First-principles data

compound, symmetry, system, method, result, measured
wurtzite gallium phosphide, -, -1.5% (11-20) biaxial strain, r2SCAN, min. optical phonon freq. at Γ (imag. as negative) 82.93 cm-1; directionally averaged lattice thermal conductivity κL at room temperature 125.4 W/m-K; lattice thermal conductivity perpendicular to the c axis at room temperature 129.1 W/m-K; c-axis lattice thermal conductivity at room temperature 118.0 W/m-K; directionally averaged lattice thermal conductivity at room temperature without isotope scattering 139.8 W/m-K, "unstrained GaP (F-43m): thermal conductivity = 110 W/(m K) (300 K); unstrained GaP (zincblende, F-43m): thermal conductivity = 0.8 W/(cm K) (300 K)"
Zn3STe2, Imm2, -, r2SCAN, "min. optical phonon freq. at Γ (imag. as negative) 57.95 cm-1; orientationally averaged electronic relative permittivity εr,∞ 7.152; orientationally averaged refractive index in the long-wavelength limit 2.674", -
TiV5Al2C4, P3m1, -, PET-OMAD-S (machine-learned potential), min. optical phonon freq. at Γ (imag. as negative) 79.37 cm-1, -
monoclinic Ag2La2ON3, No. 6, -, PBEsol, min. optical phonon freq. at Γ (imag. as negative) 66.19 cm-1, -
WAu, Cmme, on the lattice of NbAu, r2SCAN, min. optical phonon freq. at Γ (imag. as negative) -82.43 cm-1, -
Ga2S2Se, Cc, -1% biaxial strain in the (001) plane, Hartree-Fock, min. optical phonon freq. at Γ (imag. as negative) 73.69 cm-1, -
orthorhombic B4PAsSb2, No. 38, -, PBEsol, min. optical phonon freq. at Γ (imag. as negative) 94.33 cm-1, -
orthorhombic Ag2GeS3, No. 36, -, r2SCAN, min. optical phonon freq. at Γ (imag. as negative) 26.23 cm-1; directionally averaged lattice thermal conductivity κL at room temperature 0.382 W/m-K; directionally averaged lattice thermal conductivity at room temperature without isotope scattering 0.384 W/m-K, "thermal conductivity = 0.26 W/(m K) (polycrystal, 91% dense, 300 K, PPMS thermal transport)"
rhombohedral In4SSe3Te2, No. 160, in the Sb4SSe3Te2 lattice, r2SCAN+D3(BJ), min. optical phonon freq. at Γ (imag. as negative) -80.51 cm-1, -
tetragonal indium gallium arsenide (In3GaAs4), No. 115, in the In3GaSb4 lattice, PBEsol, min. optical phonon freq. at Γ (imag. as negative) 46.41 cm-1, -
GaAl7N8, P3m1, -, r2SCAN, min. optical phonon freq. at Γ (imag. as negative) 86.58 cm-1; directionally averaged lattice thermal conductivity κL at room temperature 161.1 W/m-K; lattice thermal conductivity perpendicular to the c axis at room temperature 206.7 W/m-K; c-axis lattice thermal conductivity at room temperature 69.85 W/m-K; directionally averaged lattice thermal conductivity at room temperature without isotope scattering 164.8 W/m-K, -
Cd3HgSb4As4, R3m, +1.5% biaxial strain in the (0001) plane, r2SCAN, min. optical phonon freq. at Γ (imag. as negative) 34.83 cm-1, -